DFT results

## Zr2HfAs2 [P4/mbm, tetragonal]
r2SCAN results
energy above hull: 42 meV/atom
cohesive energy: 5.80 eV/atom
states at Fermi level: 0.37 per eV per atom
unenhanced Sommerfeld coefficient: 4.35 mJ/(mol K²)
density: 8.85 g/cm³
formation energy with spin-orbit coupling: -1.101 eV/atom

## GaPd6Ge [P4/mmm, tetragonal]
r2SCAN results
energy above hull: 75 meV/atom
cohesive energy: 4.31 eV/atom
states at Fermi level: 0.72 per eV per atom
unenhanced Sommerfeld coefficient: 13.52 mJ/(mol K²)
density: 11.01 g/cm³

## ZnCo7 [Fm-3m, cubic]
r2SCAN results
energy above hull: 69 meV/atom
cohesive energy: 4.27 eV/atom
states at Fermi level: 0.90 per eV per atom
unenhanced Sommerfeld coefficient: 16.88 mJ/(mol K²)
density: 8.90 g/cm³

## CaTiPt2Sn [I-4m2]
PBEsol+DMFT results
electronic heat capacity coefficient γ: 10.120 mJ/(mol K²)

## GeTaWS7 [P2/m]
PET-MAD, harmonic, at constant volume, on a structure that the potential relaxed and DFT didn't results
harmonic heat capacity at 298 K by a learned potential: 218 J/(mol K)

## Zn3Zr4Y2N3 [C2/c, monoclinic]
r2SCAN results
energy above hull: 63 meV/atom
cohesive energy: 5.28 eV/atom
states at Fermi level: 0.37 per eV per atom
unenhanced Sommerfeld coefficient: 10.6 mJ/(mol K²)
density: 6.40 g/cm³

## InTaHf2C2 [P63/mmc, hexagonal]
r2SCAN results
energy above hull: 3 meV/atom
cohesive energy: 7.21 eV/atom
states at Fermi level: 0.23 per eV per atom
unenhanced Sommerfeld coefficient: 3.30 mJ/(mol K²)
density: 12.28 g/cm³
formation energy with spin-orbit coupling: -0.827 eV/atom

## Sr4Re6O19 [P-3m1]
r2SCAN, quasi-harmonic to first order, at constant pressure, with the electrons' part, if any results
heat capacity at constant pressure at 300 K by r2SCAN: 577 J/(mol K)

## AlFe [Imma, orthorhombic], at 6 GPa
PBEsol+DMFT results
remark: doubtful: the cells may differ in a second way, such as a distortion that only some of them made, so their differences needn't come from the stated change
electronic heat capacity coefficient γ: 15.936 mJ/(mol K²)

## InPd2Eu2 [C2/c, monoclinic]
r2SCAN results
energy above hull: 0.0 meV/atom
cohesive energy: 3.76 eV/atom
states at Fermi level: 0.65 per eV per atom
unenhanced Sommerfeld coefficient: 7.60 mJ/(mol K²)
density: 8.69 g/cm³

## ZnIr5Sc2Si2 [P4/mbm, tetragonal]
r2SCAN results
energy above hull: 6 meV/atom
cohesive energy: 6.34 eV/atom
states at Fermi level: 0.24 per eV per atom
unenhanced Sommerfeld coefficient: 5.6 mJ/(mol K²)
density: 12.96 g/cm³
formation energy with spin-orbit coupling: -0.875 eV/atom

## TlAu3Na2As2 [R-3m, rhombohedral]
r2SCAN results
energy above hull: 7 meV/atom
cohesive energy: 2.87 eV/atom
states at Fermi level: 0.03 per eV per atom
unenhanced Sommerfeld coefficient: 0.56 mJ/(mol K²)
density: 8.71 g/cm³
formation energy with spin-orbit coupling: -0.329 eV/atom

## Pd3V [P63/mmc, hexagonal], +0.75% biaxial strain in the (0001) plane
PBEsol+DMFT results
electronic heat capacity coefficient γ: 29.856 mJ/(mol K²)

## LaRhPdSbAs [P4/nmm]
r2SCAN results
energy above hull: 60 meV/atom
cohesive energy: 4.77 eV/atom
states at Fermi level: 0.39 per eV per atom
unenhanced Sommerfeld coefficient: 4.55 mJ/(mol K²)
density: 8.74 g/cm³
formation energy with spin-orbit coupling: -0.984 eV/atom

## CoSmSi [P4/nmm, tetragonal]
PBEsol+DMFT results
electronic heat capacity coefficient γ: 7.632 mJ/(mol K²)

## NiTe2 [R-3m]
PBEsol+DMFT results
electronic heat capacity coefficient γ: 5.874 mJ/(mol K²)
observed: NiTe2 (P-3m1): Sommerfeld coefficient 5.7 mJ/(mol K²) (at low temperatures, from the heat capacity, on a single crystal)

## InFe2La [Pmma, orthorhombic]
r2SCAN results
energy above hull: 159 meV/atom
cohesive energy: 4.09 eV/atom
states at Fermi level: 0.78 per eV per atom
unenhanced Sommerfeld coefficient: 7.40 mJ/(mol K²)
density: 7.32 g/cm³

## BiAuYb [P63mc, hexagonal]
r2SCAN+rVV10 results
energy above hull: 56 meV/atom
cohesive energy: 3.61 eV/atom
states at Fermi level: 0.25 per eV per atom
unenhanced Sommerfeld coefficient: 1.74 mJ/(mol K²)
density: 12.66 g/cm³
formation energy with spin-orbit coupling: -0.707 eV/atom

## Au3Ge2 [Cmcm]
r2SCAN results
energy above hull: 126 meV/atom
cohesive energy: 3.48 eV/atom
states at Fermi level: 0.36 per eV per atom
unenhanced Sommerfeld coefficient: 4.25 mJ/(mol K²)
density: 12.89 g/cm³
formation energy with spin-orbit coupling: 0.118 eV/atom

## Si(SO4)2 [C2/m]
r2SCAN+rVV10 results
isochoric heat capacity (50 K): 25 J/(mol K)
isochoric heat capacity (100 K): 57 J/(mol K)
isochoric heat capacity (200 K): 118 J/(mol K)
isochoric heat capacity (298 K): 161 J/(mol K)
isochoric heat capacity (600 K): 228 J/(mol K)
isochoric heat capacity (1000 K): 255 J/(mol K)

## TiSrTeO6 [P312, trigonal]
r2SCAN results
vibrational entropy (50 K): 13.5 J/(mol K)
vibrational entropy (100 K): 45.9 J/(mol K)
vibrational entropy (200 K): 112.5 J/(mol K)
vibrational entropy (298 K): 171.9 J/(mol K)
vibrational entropy (600 K): 303.3 J/(mol K)
vibrational entropy (1000 K): 412.2 J/(mol K)

## Nb3Ge2 [P4/mbm, tetragonal]
r2SCAN, harmonic, at constant volume results
harmonic heat capacity at 298 K by r2SCAN: 116.0 J/(mol K)

## SnPdPt2 [I-4m2, tetragonal]
r2SCAN results
energy above hull: 86 meV/atom
cohesive energy: 5.04 eV/atom
states at Fermi level: 0.36 per eV per atom
unenhanced Sommerfeld coefficient: 3.40 mJ/(mol K²)
density: 15.71 g/cm³
formation energy with spin-orbit coupling: -0.329 eV/atom

## InAgS2 [P3m1, trigonal]
r2SCAN results
lowest optical phonon at the zone centre (negative if imaginary): 47.50 cm⁻¹
mean linear thermal expansion coefficient at 300 K: 15.37 10⁻⁶/K
thermal expansion coefficient across the c axis at 300 K: 12.73 10⁻⁶/K
thermal expansion coefficient along the c axis at 300 K: 20.65 10⁻⁶/K
mean Grüneisen parameter at 300 K: 1.827
heat capacity at constant pressure at 300 K: 96.00 J/(mol K)

## Th3Ba2Na3F18 [Im-3m, cubic]
r2SCAN+rVV10, harmonic results
ratio of the lowest phonon gap's upper edge to its lower (1 if there is no gap) by r2SCAN: 1
zero-point energy by r2SCAN: 40.4 meV per atom
vibrational entropy at 298 K by r2SCAN: 762 J/(mol K)

## NiLa2As2 [P63/mmc, hexagonal]
r2SCAN results
energy above hull: 49 meV/atom
cohesive energy: 5.07 eV/atom
states at Fermi level: 0.19 per eV per atom
unenhanced Sommerfeld coefficient: 2.25 mJ/(mol K²)
density: 6.71 g/cm³

## Sn2VS6 [R-3, rhombohedral]
PBEsol+DMFT results
electronic heat capacity coefficient γ: 14.319 mJ/(mol K²)

## HfSc4N4 [R-3m, rhombohedral]
r2SCAN results
energy above hull: 47 meV/atom
cohesive energy: 6.53 eV/atom
states at Fermi level: 0.36 per eV per atom
unenhanced Sommerfeld coefficient: 7.65 mJ/(mol K²)
density: 5.91 g/cm³
formation energy with spin-orbit coupling: -1.907 eV/atom

## Ta6NiAl2 [P-62m]
r2SCAN results
energy above hull: 75 meV/atom
cohesive energy: 6.83 eV/atom
states at Fermi level: 0.54 per eV per atom
unenhanced Sommerfeld coefficient: 11.52 mJ/(mol K²)
density: 13.23 g/cm³
formation energy with spin-orbit coupling: -0.220 eV/atom

## Y3SiS2 [P-3m1, trigonal]
r2SCAN results
energy above hull: 67 meV/atom
cohesive energy: 5.64 eV/atom
states at Fermi level: 0.29 per eV per atom
unenhanced Sommerfeld coefficient: 4.14 mJ/(mol K²)
density: 4.37 g/cm³

## Sc3RhIn3Si2 [P-62m]
r2SCAN results
energy above hull: 114 meV/atom
cohesive energy: 4.44 eV/atom
states at Fermi level: 0.30 per eV per atom
unenhanced Sommerfeld coefficient: 6.48 mJ/(mol K²)
density: 6.09 g/cm³

## Sn2Ga3FeSc3 [P-62m, hexagonal]
PBEsol+DMFT results
electronic heat capacity coefficient γ: 6.984 mJ/(mol K²)